Calculated properties

## Sc6Mg5Tl (space group Cmmm)
r²SCAN results
formation energy: -0.12 eV per atom

## Pt2BrCl5I2 (space group Cm)
r2SCAN+D3(BJ) results
remark: doubtful
cell volume per atom: 25.7 Å³ per atom

## EuNi12B6 (space group R-3m)
r²SCAN results
width of the hyperbolic region: 0.00 eV
mean ε2 over 800–2500 nm (interband only, no Drude term): 44

## Y2O2(CN2) (space group P63/mmc)
r²SCAN results
wavenumber of the most intense infrared band: 2134 cm-1
integrated intensity of the strongest infrared absorption band: 3488 km/mol
total integrated IR intensity: 7647 km/mol
maximum polar LO phonon wavenumber: 2229 cm-1

## SrMn2(PO4)2 (space group R-3)
r2SCAN+U results
net magnetic moment μ: 0.00 Bohr magnetons per atom

## BaAu2F12 (space group P-4m2), holes
HSE06 + spin-orbit coupling results
S (600 K, doping 1e+18 cm⁻³): 786 uV/K
S (600 K, doping 1e+19 cm⁻³): 588 uV/K
S (600 K, doping 1e+20 cm⁻³): 390 uV/K
S (600 K, doping 1e+21 cm⁻³): 197 uV/K

## MnTaTe4 (space group P2/m)
r2SCAN+rVV10 results
modulus of the Mn atomic spin moment with SO coupling: 3.92 μB
modulus of the Ta atomic spin moment with SO coupling: 0.32 μB
total spin moment (SOC included): 4.04 μB per formula unit

## RbNa2SbF6 (space group R3)
r²SCAN results
energy above the convex hull: 41 meV/atom
cohesive energy: 3.86 eV per atom
calculated density: 3.82 g/cm^3
formation energy per atom including spin-orbit coupling: -2.786 eV per atom

## Cr2Ta2C3 (space group C2/m), +1% biaxial strain in the (010) plane
r²SCAN results
lowest zone-center optical phonon frequency (negative if imaginary): 123.5 cm-1

## HfTaB4 (space group Immm)
r²SCAN results
absolute value of eQV_zz/h at the tantalum nucleus: 734 MHz
max. NQR freq. (Ta): 157 MHz
main component Vzz of the EFG tensor at B: -0.19 ×10²¹ V/m²
B-site field-gradient asymmetry parameter: 0.86
absolute value of eQV_zz/h at the boron nucleus: 0.189 MHz
max. NQR freq. (B): 0.105 MHz

## K3Li3P2 (space group R-3m)
r²SCAN results
cell volume per atom: 26.6 Å³ per atom

## PdCu6Ag (space group P4/mmm)
r²SCAN results
CIELAB lightness: 85
redness (a*): 1
b*: 9
CIELAB chroma: 9

## HfTe (space group Pnma)
r²SCAN results
density of states at the Fermi energy including spin-orbit interaction: 0.33 per eV per atom

## Ag2Al2Te3Se (space group C2)
r2SCAN+rVV10 results
energy above the convex hull: 15 meV/atom
cohesive energy: 3.47 eV per atom
calculated density: 5.30 g/cm^3
formation energy per atom including spin-orbit coupling: -0.459 eV per atom

## SnS0.119O1.881 (space group P42/mnm), substitutionally disordered alloy
r²SCAN results
average Sn–O bond length: 2.08 Å
average Sn–S bond length: 2.37 Å

## Al6As5Sb (space group P3m1)
GGA-PBEsol results
cell volume per atom: 23.9 Å³ per atom

## SrBi2ZrO6 (space group R3)
HSE06 results
calculated Eg^dir: 4.28 eV
calculated band gap including spin-orbit coupling: 3.53 eV
calculated Eg^dir (with SOC): 3.55 eV

## MgNi4O8 (space group R-3m)
HSE06 results
calculated bandgap energy: 1.94 eV

## KNaPaCl6 (space group P-31c)
r2SCAN+rVV10 results
m*_DOS (electrons): 31 m_e
CB effective density of states at 300 K: 4.4e+21 per cm³
energy offset of the next same-spin conduction band: 0.00 eV
spin splitting between the conduction band edges: 0.33 eV
m*_DOS,h: 26 m_e
valence band effective density of states Nv at 300 K: 3.2e+21 per cm³

## La2MnIr2 (space group C2/m)
HSE06 results
net magnetic moment μ: 0.00 Bohr magnetons per atom

## Ti2Sn (space group I4/mmm)
HSE06 results
cell volume per atom: 18.0 Å³ per atom
expt.: Ti2Sn (P63/mmc): volume 17.81 Å³/atom (diffraction)

## KZn(CO3)F (space group P-6c2)
r²SCAN results
K phonon band center: 138 cm-1
Zn phonon band center: 181 cm-1
C phonon band center: 1016 cm-1
O phonon band center: 523 cm-1
F phonon band center: 214 cm-1

## Nb3Au (space group Pm-3n)
HISS results
lowest zone-center optical phonon frequency (negative if imaginary): -45.05 cm-1

## AgCuCdSnSeS3 (space group P1)
PET-OMat-S (machine-learned potential) results
formation energy: -0.37 eV per atom